According to HSE06+D3, tetragonal carbon disulfide [P42/mnm] (under an applied pressure of 4 GPa) has a me* of 0.73 m0.
According to r²SCAN, ZnIn2SiN4 [Pc] has a calculated density of 6.21 g/cm³, a decomposition energy (negative if stable) of 29 meV/atom and a cohesion energy of 4.27 eV per atom.
At the HSE06 + spin-orbit coupling level, holes in the valence band of monoclinic Ag2BiScS4 [P2/m] shows a thermopower at 900 K for a doping level of 1e+18 cm⁻³ of 635 μV K⁻¹, a thermopower at 900 K for a doping level of 1e+19 cm⁻³ of 442 μV K⁻¹, a thermopower at 900 K for a doping level of 1e+20 cm⁻³ of 265 μV K⁻¹ and a thermopower at 900 K for a doping level of 1e+21 cm⁻³ of 111 μV K⁻¹.
At the r2SCAN+rVV10 level, monoclinic Li3TeI [P21/m] shows an average volume per atom of 27.0 Å³/atom.
At the r²SCAN level, Sr2PtGeN [P21/m] shows a free-carrier plasma frequency of 3.01 eV, a root-mean-square Fermi velocity of 4.72 ×10⁵ m/s, a λ × ρ0 of 27.6 ×10⁻¹⁶ Ω m², a minimum plasma energy ħω_p of 1.22 eV, a ħω_p (max) of 4.71 eV and a ρλ product along the best axis of 12.1 ×10⁻¹⁶ Ω m².
According to r²SCAN, tetragonal perovskite barium titanate has an EFG tensor eigenvalue Vzz for Ba of -0.86 ×10²¹ V/m², an asymmetry parameter of the electric field gradient at Ba of 0.00, an absolute value of the nuclear quadrupole coupling constant of barium of 4.89 MHz, a highest nuclear quadrupole resonance frequency of barium of 2.45 MHz, an EFG tensor eigenvalue Vzz for Ti of 1.87 ×10²¹ V/m² and an asymmetry parameter of the electric field gradient at Ti of 0.00. Experimentally, it has a quadrupole coupling of 2.8 MHz (for Ba, for ¹³⁷Ba, at room temperature).
According to r2SCAN+rVV10, the La2SiO5(−101) (X1 oxyorthosilicate type)/Ni(001) interface has a film–substrate separation of 1.63 angstrom.
According to r²SCAN, the (01-12) rhombohedral Ba4Ir3TaO12 surface [R-3m] (top layer Ba, then O, from the bulk band edges) has a valence band maximum below the vacuum level of 2.89 eV.